## Cs2PdI6 (Fm-3m, Z = 4, single crystal, single-crystal X-ray diffraction)
Measured results
volume of the unit cell: 1455 Å³

## RbCaF3 (cubic perovskite, Pm-3m, Z = 1)
Measured results
volume of the unit cell: 87.82 Å³

## Na2Mn2Si2O7 (P21/c, 52 atoms per cell, diffraction)
Measured results
volume of the unit cell: 668.7 Å³

## C3H7O4N2S (Cc, Z = 8, 150 K, diffraction)
Measured results
volume of the unit cell: 1173 Å³

## Cs2SiP4H2O14 (P-1, Z = 2, diffraction)
Measured results
volume of the unit cell: 661.5 Å³

## Cu3SbS3 (I-43m, Z = 8, diffraction)
Measured results
volume of the unit cell: 1093 Å³

## SnH13C6SN3 (Pna21, Z = 4, 100 K, diffraction)
Measured results
volume of the unit cell: 1013 Å³

## PbBi6Te10 (R-3m, hexagonal axes, 51 atoms per cell, powder X-ray diffraction)
Measured results
volume of the unit cell: 1720 Å³